Table 6. Electron affinity of some elements
Element	EA (kJ/mol)
cobalt (Co)	64
scandium (Sc)	17
yttrium (Y)	30
tantalum (Ta)	32
neodymium (Nd)	9.4
zirconium (Zr)	42
iron (Fe)	15
nitrogen (N)	unbound
beryllium (Be)	unbound
cadmium (Cd)	unbound